LaCr2SiGeC in P4mm
functional: PBEsol
remark: doubtful: the cells may be in different spin or electronic states, so their differences needn't come from the stated change
frequency of the highest optical mode at Γ in the computed cell: 653.4 1/cm

stannite Cu2CdSnS4 in I-42m, -0.5% uniaxial strain along [100]
functional: r2SCAN
volume per atom: 21 Å³ per atom

(110)-oriented La2OSe2 surface in Cmc2_1, 8.0 Å film
functional: optPBE-vdW
surface electron affinity χ: 3.2 eV

Co3Pd5 in P4/mmm, -1.5% biaxial strain in the (001) plane
functional: TM
electronic density of states near the Fermi level (within about 0.2 eV): 0.827 states/eV per atom
spin polarisation near the Fermi level: -59.84 %
largest local magnetic moment (spin contribution): 2.029 μ_B

(11-20)-oriented InSiO3 surface in P-31m
functional: r2SCAN
surface energy γ: 1.0 J/m2

Mn2FeNi in Pmm2
functional: MACE-MPA-0 (machine-learned potential)
volume per atom: 11 Å³ per atom

Sr3Fe2O5Br2 in I4/mmm
functional: r2SCAN+U+rVV10
shortest Fe–O bond length: 1.87 angstrom
shortest Sr–O bond length: 2.53 angstrom
shortest Sr–Br bond length: 3.12 angstrom

(010)-oriented Pb2Cd2SnSe5 surface in R-3m, 8.4 Å film
functional: mBEEF
surface ionisation energy: 5.0 eV

CoPdPt2 in R-3m
functional: r2SCAN
shortest Co–Pt bond length: 2.61 angstrom
dNN(Pd–Pd): 2.73 angstrom

(211)-oriented LuCu2O4 surface in I4_1/a, top layer O, then Cu, from the bulk band edges
functional: r2SCAN
surface ionisation energy: 5.6 eV

Cu3SeS in P6_3mc
functional: r2SCAN
volume per atom: 17 Å³ per atom

C12H15Cl3 in P-1
functional: r2SCAN+rVV10
density-of-states mass of conduction electrons: 3.4 m0
CB effective density of states at 300 K: 1.6e+20 cm^-3
CB1–CB2 separation: 0.13 eV
effective mass (holes): 2.4 m0
density of states effective mass of holes: 3.4 m0
300 K effective density of valence-band states NV: 1.5e+20 cm^-3

KAgPuTe3 in Cmcm
functional: r2SCAN+rVV10
normalized first moment of the occupied Pu 5f projected density of states about the VBM: -1.35 eV
number of 5s electrons per tellurium atom in filled states: 1.7
normalized first moment of the occupied Te 5s projected density of states about the VBM: -10.42 eV
number of 5p electrons per tellurium atom in filled states: 4.5
normalized first moment of the occupied Te 5p projected density of states about the VBM: -1.83 eV

CdPb2SeTe2 in I-4m2
functional: HSEsol
calculated smallest direct gap: 1.421 eV

In2S3 in R-3c, +1% biaxial strain in the (10-10) plane, other dimensions held
functional: PET-MAD-S 1.6+D3(BJ) (machine-learned potential)
remark: without LO-TO splitting
top zone-centre optical mode: 341 1/cm
lab value: unstrained In2S3 (tetragonal defect spinel, I41/amd): highest zone-centre phonon 367 cm⁻¹ (Raman scattering)

C2H8AtN in C2/m
functional: r2SCAN+D4
volume per atom: 12 Å³ per atom